Calculated properties

| compound | space group | method | result | experiment |
|---|---|---|---|---|
| GaNbO4 | Cmcm | r²SCAN+D3(BJ) | V/N 12.4 Å3/atom | GaNbO4 (C2): volume 12.59 Å³/atom (diffraction) |
| Ag3Mg4F12 | Im-3 | DFT-r2SCAN | per-axis rms displacement of Ag atoms from equilibrium at 0 K 0.044 Å; per-axis rms displacement of Mg atoms from equilibrium at 0 K 0.050 Å; per-axis rms displacement of F atoms from equilibrium at 0 K 0.065 Å | - |
| FeNF2 | C2/m | r²SCAN+U+rVV10 | ΔEf -1.80 eV atom⁻¹ | - |
| Sc2Pd4GaSi | Amm2 | DFT-r2SCAN | mean Bader effective charge QB of Sc 1.65 e; mean Bader effective charge QB of Pd -0.94 e; mean Bader effective charge QB of Ga 0.15 e; mean Bader effective charge QB of Si 0.29 e | - |